compound; space group; system; measured; theory; remark; result
ZnPSeS2; C2/m; -; -; r2SCAN; -; "shear modulus 13 GPa; Young's modulus 34 GPa"
La9Al3O2; P-3m1; (0001)-oriented surface, La3Al termination above O; -; r2SCAN; -; work function 3.0 eV
Nb2PdSe2S4; C2/m; -; -; r2SCAN+rVV10; -; "highest phonon frequency 384 cm-1; mean phonon frequency 220 cm-1; Debye temperature of the mean phonon frequency 422 K; widest phonon gap 0 cm-1; zero point energy 40.9 meV/atom; isochoric specific heat at 298 K 0.349 J/(g K)"
VFe4; I4/m; -; -; r2SCAN; -; "colour CIELAB (L*) 78; colour CIELAB (a*) -1; colour CIELAB (b*) 2; colour CIELAB (C*) 2"
dicesium cerium hexachloride; P-3m1; -; -; r2SCAN+rVV10; -; "bulk over shear modulus 1.91; longitudinal sound speed 2.90 km/s; transverse sound speed 1.61 km/s; mean sound speed 1.79 km/s; Debye temperature 169 K; minimum lattice thermal conductivity 0.34 W/(m K)"
Mo3W on amorphous SiO2; -; -; -; r2SCAN; a learned potential made the glass; "effective work function 3.958 eV; work function of the parted electrode 4.060 eV"
wolframite nickel tungsten oxide; -; -; volume = 10.65 Å³/atom (diffraction); BLYP; -; volume 11 Å³ per atom
K4Ti2(O2)2F8·H2O; C2/c; -; volume = 14.40 Å³/atom (diffraction); r2SCAN; -; volume 15 Å³ per atom
SrIn; R-3m; initial space group R-3m; -; HSE06; -; bulk modulus 22 GPa
TiTa3O6; R-3; (10-11) surface, ending in O over O and Ta, from the bulk band edges; -; r2SCAN+U; -; surface ionization energy 4.5 eV
CsGeB3O7; Pna21; -; -; r2SCAN; signs depend on the cell's orientation; "second-harmonic coefficient (d33) 1.28 pm/V; second-harmonic coefficient (d32) -0.81 pm/V; second-harmonic coefficient (d31) -0.36 pm/V"
HgPb3Se3Te; R3m; at 8 GPa; -; PET-OMAD-S (machine-learned potential); -; lowest optical phonon at the zone centre (negative if imaginary) 33.51 cm⁻¹